## tetragonal Y4RhIn3 (space group No. 123)
DFT-r2SCAN results
cell volume per atom: 25 A^3/atom

## trigonal Sr2PdZn6 (space group No. 164)
DFT-r2SCAN results
cell volume per atom: 20 A^3/atom

## Cs2LiAmI6 (space group Fm-3m)
r2SCAN+rVV10 results
cell volume per atom: 43 A^3/atom

## hexagonal TaCoIr (space group No. 194)
DFT-r2SCAN results
cell volume per atom: 14 A^3/atom

## Ag2HgSiSeTe3 (space group Cm)
PET-MAD-S 1.6+D3(BJ) (machine-learned potential) results
cell volume per atom: 29 A^3/atom

## tetragonal K2FeGeTe4 (space group No. 121), -0.5% strain applied along the [001] axis
DFT-HSE06 results
remark: doubtful: the cell isn't fully relaxed
cell volume per atom: 33 A^3/atom

## monoclinic BiSAt (space group No. 11)
PET-MAD-S 1.6+D3(BJ) (machine-learned potential) results
remark: doubtful: it relaxed to a cell whose proportions differ from the given one's by over 8%
cell volume per atom: 35 A^3/atom

## tetragonal NaLiInGaS4 (space group No. 82)
MACE-MPA-0 (machine-learned potential) results
cell volume per atom: 24 A^3/atom

## PtPd6Ag (space group Fm-3m)
WC results
cell volume per atom: 15 A^3/atom

## Ba2ZnAsSb (space group P21/m)
rev-vdW-DF2 results
cell volume per atom: 36 A^3/atom

## monoclinic Au5Sn (space group No. 5)
DFT-PBEsol results
cell volume per atom: 18 A^3/atom
experimental value: Au5Sn (R32): volume = 17.88 Å³/atom (diffraction)

## Ti5Pb (space group Cmmm)
DFT (LDA) results
cell volume per atom: 17 A^3/atom